First-principles data

Q: What does r2SCAN give for tetragonal Pt2NbAl in P4/mmm, #123?
A: The density of states at the Fermi energy including spin-orbit interaction is 0.61 per eV per atom and the cohesive energy Ec including the spin-orbit interaction is 5.92 eV/atom.

Task: estimate the r2SCAN result for monoclinic La2MgZrO6 in P21/c, #14.
Answer: electron effective mass along b 2.0 m0, effective mass mn* for electrons 9° away from the c axis 3.6 m0 and electron effective mass m* along a direction tilted 9° from the reciprocal axis a* 13 m0

Task: estimate the r2SCAN result for monoclinic Ag2O(SO4) in C2/m, #12.
Answer: density 4.64 g/cm³

Task: estimate the r2SCAN result for hexagonal Ca3AgGa3Ge2 in P-62m, #189.
Answer: unscreened Drude plasma frequency ħω_p 3.38 eV, lowest of the three principal unscreened plasma energies 3.20 eV, lowest volume plasmon energy Ep 13.33 eV, solar absorptance of an opaque sample 42 %, visible light transmission (VLT) through a 10 nm film 14 % and hyperbolic bandwidth 0.02 eV

Task: estimate the r2SCAN result for tetragonal PdAgAu2 in P4/mmm, #123.
Answer: L* 81, CIELAB a* 1, b* coordinate in CIELAB colour space 5 and metric chroma C*ab 5

Task: estimate the HSE06 result for tetragonal RhAu in I41/amd, #141.
Answer: softest optical mode frequency at q = 0 (negative if unstable) 123.0 1/cm

Task: estimate the r2SCAN result for monoclinic BiMgO2F in P21/m, #11.
Answer: electron effective mass along b 0.75 m0, electron effective mass me* at 4° to [10−1] 1.0 m0 and electron effective mass me* at 27° to [101] 3.0 m0

Task: estimate the r2SCAN result for orthorhombic La2CoRhGe4 in Amm2, #38.
Answer: 4d orbital population per Rh atom (occupied states) 8.4, occupied Rh 4d band center relative to the Fermi level -2.71 eV, 4s orbital population per Ge atom (occupied states) 1.4, occupied Ge 4s band center relative to the Fermi level -8.74 eV, 4p orbital population per Ge atom (occupied states) 2.8 and occupied Ge 4p band center relative to the Fermi level -2.96 eV

Q: What does r2SCAN+rVV10 give for monoclinic C8H17N3O4 in P21, #4?
A: The effective mass of holes in the a direction is 2.3 m0 and the b-axis hole mass mh,b is 5.7 m0.

Task: estimate the r2SCAN+rVV10 shifted to the HSE06 gap result for monoclinic LiTlDyCl5 in C2/c, #15.
Answer: refractive index n (λ → ∞) 1.79, clamped-ion dielectric permittivity ε(∞) 3.19, n at 589 nm 1.82, Δn(λ → ∞) 0.062, birefringence Δn at 589 nm 0.069 and Abbe number (νd) 32

Task: estimate the r2SCAN result for Rh2Ir9Pt in P4/mmm.
Answer: density of states at the Fermi energy including spin-orbit interaction 1.06 per eV per atom and cohesive energy Ec including the spin-orbit interaction 6.08 eV/atom

Q: What does PBEsol give for monoclinic PbN3Br in P21/m, #11?
A: The hole effective mass (harmonic mean over directions) is 1.243 m0, the Voigt–Reuss–Hill shear modulus is 19.48 GPa, the Hill-averaged Young's modulus is 51.02 GPa, the Poisson's ratio (Voigt–Reuss–Hill average) is 0.310, the isotropic aggregate VP is 3.387 km/s and the shear sound speed (polycrystalline) is 1.778 km/s.

Task: estimate the r2SCAN result for rhombohedral Li2BeF4 in R-3, #148.
Answer: V/N 11 Å³/atom
Experimentally, Li2BeF4 (R-3) has a volume of 10.82 Å³/atom (diffraction).

Task: estimate the r2SCAN+rVV10 with HSE06 band edges result for a Cl antisite on the Si site in trigonal Tb2SiCl2 in P-3m1, #164 (in the growth that favours it most) (remark: further charges may be stable; Its formation energy is below zero at every Fermi level, so either the crystal takes up this defect in bulk, or a competing phase that would limit it isn't listed).
Answer: formation energy at the VBM for charge state +3 -0.90 eV, formation energy at the VBM for charge state +2 -0.79 eV, formation energy at the VBM for charge state +1 -0.63 eV and formation energy at the VBM for charge state 0 -0.45 eV

Q: What does r2SCAN+U+rVV10 give for Fe2GeI8 in C2/m?
A: The net spin moment is 0.0 μ_B/atom.

Q: What does r2SCAN give for cubic Ta3Mo in Fm-3m, #225?
A: The modulus of elasticity in shear is 64 GPa and the Young's modulus E is 175 GPa.